{"compound": "rock-salt zirconium(III) nitride", "system": "+2.4% biaxial strain in the (001) plane", "method": "PBEsol", "intrinsic resistivity at 300 K [uOhm cm]": 14, "measured": "unstrained ZrN (cubic, Fm-3m): resistivity = 20 μΩ cm (293 K)"}
{"compound": "monoclinic As4CuInSi4", "space_group": "P2/c, No. 13", "method": "HSE06", "magnetization M [μ_B/atom]": 0.0}
{"compound": "cubic barium difluoride", "system": "+1.6% uniaxial strain along [111], other dimensions held", "method": "PBE", "ε(0)": 10, "measured": "unstrained BaF2 (cubic, Fm-3m): static permittivity = 7.33 (at 2 MHz)"}
{"compound": "cubic nickel disilicide", "space_group": "Fm-3m, No. 225", "method": "PBEsol", "DOS within ~0.2 eV of EF [states/eV per atom]": 0.297, "avg. Fermi velocity vF [10⁵ m/s]": 6.581, "intraband plasma frequency ωp (isotropic average) [eV]": 5.504, "orientation-averaged ρλ product [10⁻¹⁶ Ω m²]": 13.00, "measured": "plasma energy = 4.6 eV (Drude fit to optical constants)"}
{"compound": "CdTe with 50% ZnTe, doped with 10^17.75 cm⁻³ P, grown at 1000 °C with anion share 0.2", "method": "VASP (PBEsol)", "log₁₀ of the free-hole density nh in cm⁻³": 18.01, "log10 of the compensating charge density in cm⁻³": 15.23, "log₁₀ solid solubility (cm⁻³)": 20.07, "chemical potential excess over saturation [eV]": -0.929}
{"compound": "rhombohedral Br2Ge5In4Se4", "space_group": "R-3m, No. 166", "method": "r²SCAN", "magnetization M [μ_B/atom]": 0.0}
{"compound": "cubic GaLiNbRh", "space_group": "F-43m, No. 216", "method": "r2SCAN+rVV10", "E_form [eV per atom]": -0.6}
{"compound": "B3N2P", "space_group": "Imm2", "method": "PET-OMAD-S (machine-learned potential)", "V/N [Å³ per atom]": 8}
{"compound": "rock-salt caesium chloride", "space_group": "Fm-3m, No. 225", "method": "PBEsol", "crystal density [g/cm3]": 3.402, "mean nearest-neighbor separation [Å]": 3.451, "cell parameter a [Å]": 6.901, "average distance from the Cl site to its 6 nearest neighbors [Å]": 3.451, "measured": "density = 3.23 g/cm³ (halite type, high-temperature phase), a = 7.02 Å (halite type, high-temperature phase)"}
{"compound": "tetragonal rubidium perchlorate", "space_group": "P4_2/nmc, No. 137", "method": "r²SCAN", "crystal density [g/cm3]": 2.93, "E_compound − E_competing phases [meV atom⁻¹]": 49, "energy of cohesion [eV per atom]": 2.92, "measured": "RbClO4 (Pnma): density = 3.04 g/cm³ (298 K)"}
{"compound": "rhombohedral Fe2Ni3", "space_group": "R-3m, No. 166", "system": "manganese atom occupying a nickel lattice site (next to 12 Ni), 16.7% Mn", "method": "PBEsol", "DOS within ~0.4 eV of EF [states/eV per atom]": 1.345, "spin polarization P close to the Fermi level [%]": -29.31, "net μ_spin per cell [μ_B]": 14.44, "largest atomic spin magnetic moment [μ_B]": 2.551}
{"compound": "cubic Be2RhTi", "space_group": "Fm-3m, No. 225", "method": "r²SCAN", "E_form [eV per atom]": -0.5}
{"compound": "orthorhombic CSi2ThTi2", "space_group": "Pmmn, No. 59", "method": "r²SCAN", "E_form [eV per atom]": -0.4}
{"compound": "hexagonal IrLa2Si3", "space_group": "P6/mmm, No. 191", "method": "r²SCAN", "crystal density [g/cm3]": 7.06, "E_compound − E_competing phases [meV atom⁻¹]": -48, "energy of cohesion [eV per atom]": 5.82, "density of states at the Fermi level [per eV per atom]": 0.33}
{"compound": "Pt3B", "space_group": "Imma", "method": "r²SCAN", "crystal density [g/cm3]": 18.05, "energy of cohesion [eV per atom]": 6.01, "density of states at the Fermi level [per eV per atom]": 0.51}
{"compound": "monoclinic Fe2O3Rb4", "space_group": "C2/m, No. 12", "method": "r²SCAN", "crystal density [g/cm3]": 3.78, "E_compound − E_competing phases [meV atom⁻¹]": 127, "energy of cohesion [eV per atom]": 3.41}
{"compound": "CsCl-type RuZr", "system": "at 4 GPa", "method": "PBEsol", "V/N [Å³ per atom]": 17, "measured": "RuZr (Pm-3m) at ambient pressure: volume = 17.21 Å³/atom (diffraction)"}
{"compound": "3C-SiC", "space_group": "F-43m", "system": "(110) surface, 4.6 Å film, hydrogen-capped", "method": "HSE06@PBE", "computed electronic band gap [eV]": 3.7, "measured": "bulk SiC (β (cubic, diamond-type), F-43m): band gap = 2.2 eV"}
{"compound": "orthorhombic O6Sc2W", "space_group": "P2_12_12_1, No. 19", "method": "PBEsol", "magnetization M [μ_B/atom]": 0.0}
{"compound": "rhombohedral AlInN2", "space_group": "R3m, No. 160", "method": "r2SCAN+rVV10", "electron effective mass m* [m₀]": 0.16}
{"compound": "full-Heusler Ba2HgSn", "method": "PBE", "crystal density [g/cm3]": 6.47, "E_compound − E_competing phases [meV atom⁻¹]": -24, "energy of cohesion [eV per atom]": 2.43}
{"compound": "2H-lead diiodide", "system": "temperature: 300, bands: hse06, carriers: electrons, doping: 19", "method": "AMSET (r2SCAN's bands fitted to HSE06's, with spin-orbit coupling)", "n-type carrier mobility at 300 K computed with AMSET [cm²/(V s)]": 24, "electron drift mobility along the second-best axis at T = 300 K from AMSET [cm²/(V s)]": 34, "ratio of POP to total scattering rate for electrons in the pristine crystal at T = 300 K [%]": 97, "polar optical phonon scattering rate of electrons in the pure crystal at 300 K [per ps]": 196.8, "μn from AMSET at 300 K and 10¹⁹ electrons/cm³ [cm²/(V s)]": 63, "σ (AMSET, ne = 10¹⁹ cm⁻³, T = 300 K) [S/cm]": 101, "measured": "electron mobility = 8 cm²/(V s) (300 K)"}
{"compound": "cubic GdNa3O3", "space_group": "Pm-3m, No. 221", "method": "HSE06", "computed Eg (direct) [eV]": 2.66, "crystal density [g/cm3]": 4.39}
{"compound": "cubic GeMg8Si3", "space_group": "Pm-3m, No. 221", "method": "PET-OMAD-S (machine-learned potential)", "bulk modulus B [GPa]": 51}
{"compound": "monoclinic CaCsO4Ta", "space_group": "P2_1/m, No. 11", "method": "r2SCAN, of the electrons alone, at long wavelengths", "index of refraction": 1.962, "double refraction": 0.051}
{"compound": "tetragonal Al2Zr3", "space_group": "P4_2/mnm, No. 136", "method": "r²SCAN", "site magnetic moment (max.) [μ_B]": 0.09, "saturation magnetisation μ_0M_s [T]": 0.03, "magnitude of the spin polarisation P at the Fermi energy [%]": 6, "FM stabilisation energy against the most favourable competing order [meV per magnetic atom]": 1}
{"compound": "L11 CuPt", "system": "+3% uniaxial strain along [0001]", "method": "SevenNet-0 (machine-learned potential)", "wavenumber of the lowest-lying optical phonon at the Brillouin zone centre (negative if imaginary) [cm^-1]": 85.96}
{"compound": "trigonal Cu2Mn", "space_group": "P-3m1, No. 164", "system": "(0001) face, 18.7 Å film", "method": "r²SCAN", "remark": "doubtful", "workfunction [eV]": 5.1}
{"compound": "orthorhombic AlGaMg", "space_group": "Pnma, No. 62", "method": "PBE", "magnetization M [μ_B/atom]": 0.0}
{"compound": "trigonal Al2Ru3Ti", "space_group": "P-3m1, No. 164", "method": "PBEsol", "DOS within ~0.2 eV of EF [states/eV per atom]": 0.597, "modulus of rigidity (Hill average) [GPa]": 112.4, "VRH Young's modulus [GPa]": 289.1, "C11 [GPa]": 379.9, "C12 [GPa]": 149.6, "C13 [GPa]": 145.8}
{"compound": "cubic GdH8Ta3", "space_group": "Pm-3m, No. 221", "system": "element: H", "method": "a learned potential, harmonic, on a structure that the potential relaxed and DFT didn't", "lowest zone-center optical phonon frequency (MLIP, imaginary shown as negative) [cm^-1]": 107, "ML-potential frequency of the top Gamma-point phonon excluding the LO shift [cm^-1]": 1389, "lowest phonon frequency at cell-doubling wavevectors from a machine-learning potential (negative if imaginary) [cm^-1]": 70, "frequency of the most unstable phonon mode with a machine-learned interatomic potential (negative, or 0 if all modes are stable) [cm^-1]": 0, "maximum phonon frequency (machine-learning potential) [cm^-1]": 1437, "mean phonon frequency ⟨ω⟩ (MLIP) [cm^-1]": 865}
{"compound": "cubic N4NbZr3", "space_group": "Pm-3m, No. 221", "system": "on the lattice of Ti3NbN4", "method": "PBE", "DOS within ~0.2 eV of EF [states/eV per atom]": 0.333}